Mg2ZnTeO6 [R3] by DFT (r2SCAN) → elastic constant C11 271 GPa, elastic constant C12 117 GPa, elastic constant C13 77.7 GPa, elastic constant C33 242 GPa, elastic constant C44 50.2 GPa, elastic constant C14 23.0 GPa
Li2BaTiO4 [I-42m] by DFT (r2SCAN) → lattice constant a 5.440 Å, cell length c 7.185 Å, density ρ 4.110 g cm⁻³, average nearest-neighbour interatomic distance 1.994 Å
CdS [P6_3mc], under 10 GPa pressure by PET-OMAD-S (machine-learned potential) → average volume per atom 22 Å³/atom; vs expt.: CdS (F-43m) at ambient pressure: volume = 24.81 Å³/atom (diffraction)
C16H12BrFO2S [P-1] by r²SCAN+rVV10 shifted to the HSE06 gap → zero-frequency electronic refractive index 1.80, optical dielectric constant 3.22, refractive index at 589 nm 1.84, zero-frequency electronic birefringence Δn(0) 0.235, birefringence at 589 nm 0.264, Abbe number 23
ordered Cs0.25Na0.75NO3 [R32] by DFT (r2SCAN) → electron density-of-states effective mass 2.9 m_0, N_C (300 K) 1.2e+20 cm⁻³, energy separation to the next conduction band 0.30 eV, density of states effective mass of holes 33 m_0, effective density of states in the valence band at 300 K 4.8e+21 cm⁻³, VB1–VB2 splitting 0.44 eV
La3Y2AlO9 [P3m1] by DFT (PBEsol) → formation energy -3.3 eV/atom
alpha-SrCN2 [Pnma] by DFT (r2SCAN) → elastic constant C11 84.8 GPa, elastic constant C12 34.5 GPa, elastic constant C13 57.6 GPa, elastic constant C22 85.3 GPa, elastic constant C23 39.5 GPa, elastic constant C33 78.8 GPa
MgRhBi2 [P-3m1] by DFT (r2SCAN) → real permittivity ε′ at 633 nm -8.7, ε″(633 nm) 24
La5GaSe8 [I-4], at 300 K by r²SCAN+rVV10 → lattice heat conductivity 0.75 W/m-K, k_L (no isotope scattering) 0.76 W/m-K, κ_lat (grain size 100 nm) 0.68 W/m-K, lattice thermal diffusivity 0.50 mm²/s, volumetric heat capacity at constant volume 1.51 MJ/(m³ K), mode-heat-capacity-weighted average anharmonic linewidth as a percentage of frequency 5.1
Zr3IrN [Cmcm], (011) surface by DFT (r2SCAN) → vacuum work function 3.6 eV
Ba2CuIr3O12 [P-1] by r²SCAN+U → orbital-resolved DOS at E_F for Ba 5d (eV⁻¹ per Ba atom) 0.053, orbital-resolved DOS at E_F for Cu 3d (eV⁻¹ per Cu atom) 0.10, orbital-resolved DOS at E_F for Ir 5d (eV⁻¹ per Ir atom) 0.80, orbital-resolved DOS at E_F for O 2p (eV⁻¹ per O atom) 0.23
Ga0.125In0.875As/Al0.25Ga0.75P0.0625Sb0.9375, coherently strained to (001)-oriented InP by HSE06 with spin–orbit coupling → conduction-band offset (Al0.25Ga0.75P0.0625Sb0.9375 minus Ga0.125In0.875As) 1.07 eV, valence-band offset (Ga0.125In0.875As minus Al0.25Ga0.75P0.0625Sb0.9375) -0.567 eV, computed E_g(Ga0.125In0.875As) 0.369 eV, computed E_g(Al0.25Ga0.75P0.0625Sb0.9375) 0.873 eV
Tc3Se4F [P-1] by r²SCAN+rVV10 → energy above the ground-state hull 0.0 meV per atom, atomisation energy per atom 4.85 eV/atom, density ρ 6.59 g cm⁻³
Ra2YPO6 [Fm-3m] by DFT (PBEsol) → wavenumber of the lowest-lying optical phonon at the Brillouin zone centre (negative if imaginary) 109.2 1/cm, mean high-frequency relative permittivity 4.619, static refractive index n(0) averaged over directions 2.149, optical birefringence (extraordinary minus ordinary) 0.000
TiRh3/Si(111) by r²SCAN with HSE06 band edges (remark: this method failed its lab check) → φ_Bn 0.63 eV, φ_Bp 0.49 eV
NiRuSn4 [I4/mcm] by DFT (r2SCAN) → mean net atomic charge of Ni from Bader analysis -0.22 e, mean net atomic charge of Ru from Bader analysis -0.79 e, mean net atomic charge of Sn from Bader analysis 0.25 e